Simulation summary

When MnAsS in P21/c is calculated with DFT (r2SCAN), the energy above hull is 231 meV/atom, the cohesive energy is 3.53 eV/atom, the states at Fermi level is 0.32 per eV per atom, the unenhanced Sommerfeld coefficient is 2.25 mJ/(mol K²) and the density is 4.72 g/cm³.

We ran PBEsol+DMFT on Ga4 Mn1 in Im-3m, #229 ((111) in-plane biaxial strain of +2%) and found that its electronic heat capacity coefficient γ is 20.235 mJ/(mol K²). As measured, Ga4 Mn1 (Im-3m) has a Sommerfeld coefficient of 9.15 mJ/(mol K²) (at low temperatures, by relaxation calorimetry, on several crystals glued together).

When La3Ir4Zn7 in C2/m is calculated with DFT (r2SCAN), the energy above hull is 50 meV/atom, the cohesive energy is 4.13 eV/atom, the states at Fermi level is 0.44 per eV per atom, the unenhanced Sommerfeld coefficient is 14.4 mJ/(mol K²), the density is 10.37 g/cm³ and the formation energy with spin-orbit coupling is -0.508 eV/atom.

We ran r²SCAN, harmonic, at constant volume on Bi12 Hf1 O20 in I23, #197 and found that its harmonic heat capacity at 298 K by r2SCAN is 696 J/(mol K).

We ran r²SCAN, harmonic on Bi1 O4 Y1 in P2/c, #13 and found that its ratio of the lowest phonon gap's upper edge to its lower (1 if there is no gap) by r2SCAN is 1, its zero-point energy by r2SCAN is 60.6 meV per atom and its vibrational entropy at 298 K by r2SCAN is 128.4 J/(mol K).

We ran PBEsol+DMFT on In3 Ni4 Sb1 Sn2 in P3m1, #156 and found that its electronic heat capacity coefficient γ is 10.23 mJ/(mol K²).

We ran DFT (r2SCAN) on Zn2SnSiN4 in I-4 and found that its isochoric heat capacity (50 K) is 19.2 J/(mol K), its isochoric heat capacity (100 K) is 55.2 J/(mol K), its isochoric heat capacity (200 K) is 104.8 J/(mol K), its isochoric heat capacity (298 K) is 138.4 J/(mol K), its isochoric heat capacity (600 K) is 179.2 J/(mol K) and its isochoric heat capacity (1000 K) is 191.2 J/(mol K).

When the (110) facet of Al2 Co1 Ir1 in P4/mmm, #123 (6.2 Å slab) is calculated with PBEsol+DMFT, the electronic heat capacity coefficient γ is 11.356 mJ/(mol K²).

We ran DFT (r2SCAN) on Co9 Gd1 Si2 in I4_1/amd, #141 and found that its energy above hull is 91 meV/atom, its cohesive energy is 4.87 eV/atom, its states at Fermi level is 0.71 per eV per atom, its unenhanced Sommerfeld coefficient is 20.0 mJ/(mol K²) and its density is 8.39 g/cm³.

When Fe2Sb3As in Pm is calculated with DFT (r2SCAN), the energy above hull is 90 meV/atom, the cohesive energy is 3.25 eV/atom, the states at Fermi level is 0.29 per eV per atom, the unenhanced Sommerfeld coefficient is 4.02 mJ/(mol K²), the density is 7.69 g/cm³ and the formation energy with spin-orbit coupling is 0.053 eV/atom.

We ran r²SCAN+rVV10 on amorphous Hf48Al28Si24 oxide (remark: a learned potential made the glass) and found that its vibrational entropy at 300 K is 2.02 k_B per atom and its zero-point energy is 82.7 meV/atom.

We ran PBEsol+DMFT on Ni3 W1 Zn2 in P4/mmm, #123 and found that its electronic heat capacity coefficient γ is 8.202 mJ/(mol K²).